DFT results

Crystal  Space group  Case  Method  Remark  Calculated band gap [eV]  lab value
C6H16Ga2Cl4N2  P-1, No. 2  -  HSE06+D3  -  6.23  -
NpI4  C2/c  -  HSE  -  1.53  -
K2U2TiS6  C2/m, No. 12  -  HSE  -  0.59  -
Mg2SiO4  P-3m1, No. 164  +2.4% uniaxial strain along [11-20]  HSE  -  6.59  unstrained Mg2SiO4 (forsterite, Pnma): band gap = 8.7 eV (300 K, normal-incidence specular reflectance)
tetragonal YOF  P4/nmm, No. 129  -  CAM-B3LYP  -  9.65  YOF (R-3m): band gap = 7.2 eV (powder)
Cs2PbMnCl6  Fm-3m, No. 225  -  HSE  -  4.04  -
PdPtF6  R-3, No. 148  -  HSE  doubtful: it relaxed to a cell whose proportions differ from the given one's by over 8%  0.00  -
BaLa3Cr3TiO12  Pmmm, No. 47  -  HSE  -  3.36  -
Y2InAlS6  R3  -  DD-r²SCANH  -  3.26  -
rhombohedral LaFeO3  -  -1% uniaxial strain along [11-20]  LDA  -  0.00  -
CaRuO3  P6322  -  HSE  -  0.94  CaRuO3 (Pnma): band gap = 0 eV (a metal, no gap)
HgHCl  P1, No. 1  -  rVV10  -  1.69  -
HgTi(AsO4)2  C2/m, No. 12  -  r²SCAN  -  2.80  -
Sr3Zr2O7  I4/mmm, No. 139  -  HSE  -  4.75  -
Au3Cu5  Cmmm, No. 65  +2.4% biaxial strain in the (001) plane, other dimensions held  HISS+SOC  -  0.00  -
HfZrTiS3Se3  Cm, No. 8  -  HSE06+D3(BJ)  -  0.90  -
Ta2Ir2SnSi  Pm  -  HSE  -  1.48  -
TlSi3BO8  P-1, No. 2  -  r²SCAN  -  4.81  -
Pb2GeSSe2  Imm2, No. 44  -  HISS  -  0.93  -
Rb2PaI5F  I4mm, No. 107  -  HSE  -  3.10  -
Ag5AuF6  C2/m, No. 12  -  HSE  -  1.77  -
CdPuO4  Cmmm, No. 65  -  r²SCAN+U  -  1.17  -
Zr2Rh2Ag  P4/mbm, No. 127  -  HSE  -  0.00  -
Al2Si2O5(OH)4  Cc, No. 9  -  HSE  -  7.07  -